orthorhombic La2NiP in Cmcm | r2SCAN+rVV10 | EFG Vzz (Ni) 3.44 ×10²¹ V/m² | ηQ(Ni) 0.63 | absolute value of the nuclear quadrupole coupling constant of nickel 13.5 MHz | maximum nickel nuclear quadrupole resonance (NQR) frequency 7.16 MHz | EFG Vzz (P) 0.66 ×10²¹ V/m² | ηQ(P) 0.25
monoclinic Rb2ReCl4F2 in C2/m | r2SCAN+rVV10 | energy separation to the next valence band of the same spin 0.01 eV
monoclinic Pb3Ga4Al6GeO20 in C2/m | HSE06 | calculated band gap 4.46 eV
rhombohedral Ru3Rh3H4 in R-3m | r²SCAN | heat of formation 0.10 eV per atom
orthorhombic IrPS in Pca21 | r²SCAN | calculated band gap 1.93 eV
SmRhSn in P-62m, dilute Mn solute | r²SCAN (remark: it replaces Sn; with a chemical potential of -1.19 eV for the replaced atom) | impurity solution energy relative to its pure element 0.07 eV
MgCdO2 in Pmmn, neutral O vacancy (next to 2 Cd and 4 Mg), 32-atom cell, from the pure elements | SevenNet-l3i5+D3(BJ) (machine-learned potential) | energy of formation 4.40 eV
η2-CuAl | r²SCAN (remark: without LO-TO splitting) | highest phonon wavenumber at q = 0 (without LO–TO splitting) 397 cm-1
Sr3CaBr8 in R-3m | r2SCAN+rVV10 | V/N 35.1 Å3/atom
rhombohedral LuAlCO in R-3m | HSE06 | calculated minimum direct band gap 2.309 eV
rhombohedral Sr3Y3ScTe8 in R-3m | r2SCAN+rVV10 | DOS at the Fermi level 0.35 per eV per atom
hexagonal Gd2Fe2I in P63/mmc | r²SCAN | EFG Vzz (Gd) 2.36 ×10²¹ V/m² | ηQ(Gd) 0.00 | absolute value of the nuclear quadrupole coupling constant of gadolinium 72.5 MHz | maximum gadolinium nuclear quadrupole resonance (NQR) frequency 36.2 MHz | EFG Vzz (Fe) 5.17 ×10²¹ V/m² | ηQ(Fe) 0.00
tetragonal U2O2Te in I4/mmm | r²SCAN (remark: One compound that might be among its lowest competing phases, U17O31 (from the Materials Project, space group Cm, with 48 atoms in its primitive cell), went uncalculated, so the energy above the hull may be too low) | E_hull 0.0 meV/atom
ScSiSe3 in R-3, interstitial H | r2SCAN+rVV10 with HSE06 band edges | E(1+/1−) - E_VBM 1.26 eV | E_CBM - E(1+/1−) 0.78 eV
tetragonal TbAsO4 (100) in I41/amd | r²SCAN (remark: 4f levels left out) | surface ionization potential (IP) 7.77 eV
cubic K4SrPu3O12 in Im-3m | r²SCAN | electron density-of-states effective mass 9.7 m0 | conduction band effective density of states Nc at room temperature 7.6e+20 cm^-3 | splitting between the lowest CB and the next like-spin CB 0.00 eV | separation between Ec↑ and Ec↓ 1.07 eV | hole mass 1.4 m0 | effective hole mass for density of states calculations 1.3 m0
rhombohedral KIBrF in R3m | r2SCAN+rVV10 | absolute value of the nuclear quadrupole coupling constant of iodine 3109 MHz | maximum iodine nuclear quadrupole resonance (NQR) frequency 933 MHz | EFG Vzz (Br) 55.8 ×10²¹ V/m² | ηQ(Br) 0.00 | absolute value of the nuclear quadrupole coupling constant of bromine 417 MHz | maximum bromine nuclear quadrupole resonance (NQR) frequency 208 MHz
Cs2TlSbBr6 in P21/c | HSE06 | calculated band gap 1.96 eV
triclinic As4O7 in P-1 | HSE06 | calculated minimum direct band gap 4.200 eV | G_VRH 20.63 GPa | polycrystalline Young's modulus (Hill) 48.15 GPa | Voigt-Reuss-Hill Poisson ratio ν_VRH 0.167 | longitudinal wave velocity of the polycrystalline aggregate 3.451 km/s | transverse wave speed cT in a polycrystalline solid 2.182 km/s
orthorhombic Zr2Si2CGe3 in Cmm2 | r²SCAN | mass per unit volume 5.199 g/cm^3 | mean distance to the closest neighbouring atom 2.217 Å | cell length a 5.472 Å | b 8.459 Å | c lattice constant 6.467 Å | Zr-site bond length averaged over the 4 nearest neighbours 2.656 Å
monoclinic V4CrAl in P2/m | r²SCAN | ρ × λ (worst axis) 21.0 ×10⁻¹⁶ Ω m²
MgZn2MoN4 in I-42m | r²SCAN | heat of formation -0.56 eV per atom
monoclinic ordered In1.5Ga0.5NAs in Cm | AM05 (remark: doubtful: it includes the strain energy of another functional's geometry) | heat of formation -0.01 eV per atom
triclinic V9O22 in P1 | r2SCAN+U | opposite-spin valence band edge below the VBM 1.36 eV | opposite-spin CBM relative to the overall CBM 0.03 eV